Experimental results

[experimental] H7C4N3O (P21/c, Z = 4, 150 K, diffraction): volume of the conventional unit cell = 536.7 Å³, or 8.95 Å³ per atom
[experimental] Cr2Ta (MgZn2 type (C14), P63/mmc, 12 atoms per cell, high-temperature phase): volume of the conventional unit cell = 169.4 Å³, or 14.11 Å³ per atom
[experimental] YB6 (CaB6 type, Pm-3m, 7 atoms per cell, polycrystal, Y-rich phase boundary): volume of the conventional unit cell = 68.91 Å³, or 9.84 Å³ per atom
[experimental] Cs3Ho2Cl9 (Cs3Tl2Cl9 type, R-3c, hexagonal axes, 84 atoms per cell, Guinier powder diffraction): volume of the conventional unit cell = 2703 Å³, or 32.18 Å³ per atom
[experimental] ZnCr2S4 (spinel, Fd-3m, 56 atoms per cell): volume of the conventional unit cell = 995.8 Å³, or 17.78 Å³ per atom
[experimental] C9H11IO3 (P-1, 48 atoms per cell, 295 K, diffraction): volume of the conventional unit cell = 503.7 Å³, or 10.49 Å³ per atom
[experimental] CdSe (zincblende, F-43m, 8 atoms per cell, 300 K): volume of the conventional unit cell = 222.5 Å³, or 27.82 Å³ per atom
[experimental] C2H3O (P-1, 48 atoms per cell, 296 K, diffraction): volume of the conventional unit cell = 417.6 Å³, or 8.70 Å³ per atom
[experimental] Al5Ba4 (P63/mmc, Z = 2, single crystal, X-ray diffraction): volume of the conventional unit cell = 571.5 Å³, or 31.75 Å³ per atom
[experimental] RbUAgSe3 (Cmcm, 24 atoms per cell, 153 K, diffraction): volume of the conventional unit cell = 678.6 Å³, or 28.27 Å³ per atom
[experimental] K3ScSi2O7 (P63/mmc, 26 atoms per cell, diffraction): volume of the conventional unit cell = 371.4 Å³, or 14.28 Å³ per atom